First-principles data

cubic calcium ferrate(IV) by DFT (r2SCAN) → formation energy from the elements -2.2 eV/atom
cubic KTaSe₃ [Pm3̄m, No. 221] by DFT (PBE) → atomic volume 27 Å^3/atom
hexagonal TlYSe₂ [P6₃/mmc, No. 194] by r2SCAN+rVV10 → formation energy from the elements -1.6 eV/atom
tetragonal BaNi₂P₂ [I4/mmm, No. 139] by DFT (r2SCAN) → density 5.72 g/cc, crystal binding energy relative to isolated atoms 4.51 eV/atom, density of states at the Fermi level 0.661 per eV per atom
rock-salt lithium chloride, (110) plane strained biaxially by -1.5% by DFT (PBEsol) → E(ε) − E(0) 2.053 meV per atom, average in-plane stress (σxx + σyy)/2 (tensile > 0) -1.211 GPa
rhombohedral chromium(III) chloride [R3̄, No. 148], u: 6.4, double counting: following, kelvin: 600 by PBEsol+DMFT at 600 K with U = 6.4 eV, paramagnetic → paramagnetic DMFT band gap 2.0 eV, max. long-lived local moment mz (DMFT, PM phase) 3.1 Bohr magnetons, maximum root-mean-square z component of the instantaneous local moment in DMFT 3.22 Bohr magnetons [expt.: CrCl3 (R-3): optical gap = 1.76 eV (single crystal, low-temperature absorbance)]
tetragonal IrCuAl₂ [P4/mmm, No. 123] by WC → density of states within about 0.2 eV of the Fermi energy 0.268 states/eV per atom, ⟨vF⟩ 7.182 10⁵ m/s
delta-hafnium nitride, (110) plane strained biaxially by +2.4% by DFT (PBE) → density of states within about 0.2 eV of the Fermi energy 0.312 states/eV per atom, ⟨vF⟩ 10.45 10⁵ m/s, isotropically averaged Drude plasma energy 8.822 eV, ρ0λ averaged over transport directions 7.008 10⁻¹⁶ Ω m², E(ε) − E(0) 20.22 meV per atom, average in-plane stress (σxx + σyy)/2 (tensile > 0) 11.17 GPa [expt.: HfN (Fm-3m): plasma energy = 8.09 eV (film, 295 K, Drude-Lorentz fit to published optical spectra)]
orthorhombic TlSn₄SbO₁₂ [P2₁2₁2, No. 18] by DD-r2SCANH with spin-orbit coupling → computed VBM–CBM gap 3.2 eV
hexagonal MgCo₆P₄ [P6̄m2, No. 187] by DFT (r2SCAN) → bulk elastic modulus 213 GPa
rhombohedral NiCuAl₂ [R3m, No. 160] by PET-OMAD-S (machine-learned potential) → G_VRH 38.02 GPa, Hill Young's modulus EH 103.1 GPa, stiffness matrix element C11 166.6 GPa, stiffness matrix element C12 89.85 GPa, stiffness matrix element C13 81.85 GPa, stiffness matrix element C33 240.7 GPa
MoSi3C4 [P3m1] by GFN1-xTB (tight binding) → atomic volume 12 Å^3/atom